Simulation summary

formula & space group & case & method & remark & result & measured \\
\hline
B1 barium monotelluride & - & - & r2SCANh & - & calculated band gap 2.48 eV & - \\
amorphous AlO (atomic ratio Al:O = 40:60) & - & vanadium at the Al position & HSE06 & this method missed its lab check; a learned potential made the glass; often inside a band & site-to-site standard deviation of the vertical transition level (+1 → +2) relative to the valence band maximum 0.23 eV; site-to-site standard deviation of the vertical transition level (0 → -1) relative to the valence band maximum 0.23 eV & - \\
ilmenite-type zinc metatitanate & R$\bar{3}$, no. 148 & Ce at the Zn position & r2SCAN with HSE06 band edges & - & full width at half maximum of the emission band at 300 K for hole capture at charge +1 0.56 eV & - \\
YMg2Au4Ga & R-3m & - & r²SCAN & - & mean Bader basin volume V$_{Bader}$ of Y 15.4 Å^3; mean Bader basin volume V$_{Bader}$ of Mg 6.0 Å^3; mean Bader basin volume V$_{Bader}$ of Au 27.8 Å^3; mean Bader basin volume V$_{Bader}$ of Ga 14.3 Å^3 & - \\
F$_{4}$MgSn & C2/c, no. 15 & - & r²SCAN & - & valence-band hole effective mass at an angle of 5° to the reciprocal axis c* 1.9 m_0; hole effective mass along the b axis 2.8 m_0; hole band mass in a direction inclined at 5° to [100] 5.7 m_0 & - \\
C$_{16}$H$_{12}$N$_{2}$ & P2$_{1}$/c, no. 14 & - & HSE06 & - & calculated band gap 2.95 eV & - \\
Ca(BF4)2 & C2/m & - & r²SCAN & - & magnitude of the B quadrupole coupling constant 0.624 MHz; highest zero-field quadrupole resonance frequency of the B nuclei 0.312 MHz & - \\
gammas-lithium iron orthosilicate & - & - & r2SCAN+U & - & maximum phonon frequency 999 cm^-1; maximum longitudinal phonon frequency at the Gamma point 999 cm^-1; phonon band centre 449 cm^-1; Debye temperature from the first moment of the phonon density of states 861 K; width of the largest phonon bandgap 175 cm^-1; vibrational energy at 0 K 83.5 meV atom⁻¹ & - \\
Cu2GeTe2S & Imm2 & - & r²SCAN & - & electronic density of states at the Fermi level N(E$_{F}$) 0.22 per eV per atom & - \\
Ag$_{2}$S$_{4}$SbSn & Pmn2$_{1}$, no. 31 & - & r2SCAN+rVV10 & - & mean energy of the filled antimony 5s states measured from the Fermi level -9.01 eV; number of electrons in occupied 5p states per Sb atom 2.4; number of electrons in occupied 3p states per S atom 4.7; mean energy of the filled sulfur 3p states measured from the Fermi level -3.48 eV & - \\
SnCSi & Imm2 & +2.4% biaxial strain in the (001) plane, other dimensions held & TM & - & DOS near E$_{F}$ (about ±0.2 eV) 0.192 states/eV per atom & - \\
Hf$_{2}$Sb & I4/mmm, no. 139 & pH: 7 & a Pourbaix diagram (r2SCAN, with tabulated energies of ions and oxides) & - & Pourbaix decomposition energy at pH 7 and 1.23 V 8.60 eV/atom; fraction of atoms, not counting oxygen and hydrogen, that pass into solution or the gas phase at pH 7 and a potential of 1.23 V 33 %; volume of oxygen-bearing solid decomposition products relative to the original volume at 1.23 V and pH 7 1.1 & - \\
Ag2ZnBr4 & I-42m & - & r2SCAN+rVV10 & - & energy above the ground-state hull 43 meV atom⁻¹; atomisation energy per atom 2.63 eV/atom; ρ$_{calc}$ 4.90 g/cm³ & - \\
Hf$_{2}$S$_{2}$Se$_{4}$V & P3m1, no. 156 & - & r2SCAN+rVV10 & - & DOS near E$_{F}$ (about ±0.2 eV) 0.237 states/eV per atom; spin polarization around the Fermi energy 73.19 %; max. atomic spin moment m$_{s}$ 1.428 μ_B & - \\
BaBr$_{2}$·H$_{2}$O & Pnma, no. 62 & - & r²SCAN & - & single-crystal elastic constant C11 42.6 GPa; single-crystal elastic constant C12 19.2 GPa; single-crystal elastic constant C13 19.1 GPa; single-crystal elastic constant C22 43.7 GPa; single-crystal elastic constant C23 17.0 GPa; single-crystal elastic constant C33 38.6 GPa & - \\
BaMgO$_{7}$Te$_{2}$ & Ama2, no. 40 & at 600 K & r²SCAN & - & frequency at which the normalised accumulated lattice thermal conductivity reaches 50% 58 cm^-1; frequency at which the normalised accumulated lattice thermal conductivity reaches 90% 292 cm^-1 & - \\
AlAu$_{2}$BaGa & P2$_{1}$/m, no. 11 & 2 + 2 superlattice & PBEsol & - & R(589 nm) 68.83 %; extinction coefficient k at 589 nm 4.008; refractive index at a wavelength of 193 nm 0.970; extinction coefficient k at 193 nm 1.742 & - \\
AuCa$_{8}$P$_{5}$ & I$\bar{4}$, no. 82 & - & r2SCAN shifted to the HSE06 gap & - & refractive index n (λ → ∞) 3.03; high-frequency dielectric constant 9.18; refractive index at a wavelength of 589 nm 3.87; long-wavelength refractive-index anisotropy 0.078; birefringence Δn at 589 nm 0.081; lowest photon energy with direct absorption coefficient α$_{dir}$ ≥ 1 μm⁻¹ 1.86 eV & - \\
In$_{2}$Rb$_{4}$S$_{5}$ & P$\bar{1}$, no. 2 & - & r2SCAN+rVV10 & - & root mean square displacement (RMSD) of Rb along the crystallographic a axis at 298 K 0.235 Å; rms vibrational amplitude of Rb in the b direction at 298 K 0.162 Å; square root of the c-axis mean-square displacement (MSD) of Rb at 298 K 0.169 Å; root mean square displacement (RMSD) of In along the crystallographic a axis at 298 K 0.139 Å; rms vibrational amplitude of In in the b direction at 298 K 0.127 Å; square root of the c-axis mean-square displacement (MSD) of In at 298 K 0.121 Å & - \\
Mg$_{3}$O$_{4}$Zn & C2/m, no. 12 & at 1.5 GPa & HSE06+BSE & - & index of refraction at 589 nm (excitons included) 1.921 & - \\
Cu6TiGeSe8 & F-43m & - & r²SCAN & - & Cu 3d partial density of states at the Fermi level per eV per Cu atom 0.87; Ti 3d partial density of states at the Fermi level per eV per Ti atom 0.66; Ge 4s partial density of states at the Fermi level per eV per Ge atom 0.010; Ge 4p partial density of states at the Fermi level per eV per Ge atom 0.032; Se 4p partial density of states at the Fermi level per eV per Se atom 0.90 & - \\
FeIrZr (101) surface & Imma, no. 74 & - & r²SCAN & - & WF 3.49 eV & - \\
Co5Pt7 & Cm & - & r²SCAN & - & Fermi-level DOS including spin-orbit effects 0.66 per eV per atom; cohesive energy with SOC 5.02 eV/atom & - \\
Cl$_{4}$K$_{3}$Rb & Pm$\bar{3}$m, no. 221 & - & r2SCAN+rVV10 & - & energy above the ground-state hull 10 meV atom⁻¹; atomisation energy per atom 3.38 eV/atom; ρ$_{calc}$ 2.26 g/cm³ & K0.75Rb0.25Cl (alloy, rock salt, Fm-3m): density = 2.218 g/cm³ (300 K, X-ray density) \\
Cl$_{6}$CsTiTl & P312, no. 149 & - & r2SCAN+rVV10 & - & electron density-of-states effective mass 20 m_0; conduction-band effective DOS at 300 K 2.2e+21 cm^-3; energy of the next conduction band above the lowest one 0.00 eV; m$_{h}$* 6.2 m_0; m*$_{DOS}$,h 6.7 m_0; effective density of states for holes at T = 300 K 4.4e+20 cm^-3 & - \\
Ag$_{2}$SnTe$_{4}$Zn & I$\bar{4}$2m, no. 121 & - & r2SCAN+rVV10 & - & real part of the dielectric function at 633 nm 8.9; ε$_{2}$ at 633 nm 3.9 & - \\
Ag$_{4}$O$_{4}$STe & P2$_{1}$3, no. 198 & P at the S position, 1 in 4 & PBEsol & - & substitution energy E$_{sub}$ -1.91 eV & - \\
BaAl2Si2O8 & P21/c & - & r²SCAN & - & rms vibrational amplitude of barium along a single axis at T = 298 K 0.093 Å; rms vibrational amplitude of aluminum along a single axis at T = 298 K 0.075 Å; rms vibrational amplitude of silicon along a single axis at T = 298 K 0.073 Å; rms vibrational amplitude of oxygen along a single axis at T = 298 K 0.098 Å & - \\
CuIn$_{8}$ & I4/mmm, no. 139 & at 2 GPa & r²SCAN & - & volume per atom 23.3 Å³ per atom & - \\
C$_{14}$H$_{14}$Cl$_{2}$N$_{4}$Pb (001) surface & P2/c, no. 13 & outermost layer H, subsurface C, NH, C (out of CCl), 2 H, CH, C, H, C, H, CN, C, C, CN, H, C, H, C, CH, 2 H, CCl, NH, C, H, Pb, H, C, NH, CCl and 2 H, from the bulk band edges & r2SCAN+rVV10 & - & surface ionisation energy 5.93 eV & - \\
amorphous HfLaAlTaO$_{x}$ (Hf:La:Al:Ta = 48:23:22:7) & - & - & r2SCAN+rVV10 & a learned potential made the glass & volumetric mass density 7.401 g/cm³; E-modulus 115.811 GPa; average cation coordination 6.047; mean bond length 2.152 Å; energy of formation from the elements -3.600 eV/atom & - \\
Ag$_{2}$HgS$_{2}$Se$_{2}$Si & C2, no. 5 & - & r²SCAN & - & maximum phonon frequency 524 cm^-1; maximum longitudinal phonon frequency at the Gamma point 524 cm^-1; phonon band centre 169 cm^-1; Debye temperature from the first moment of the phonon density of states 324 K; width of the largest phonon bandgap 83 cm^-1; vibrational energy at 0 K 31.4 meV atom⁻¹ & - \\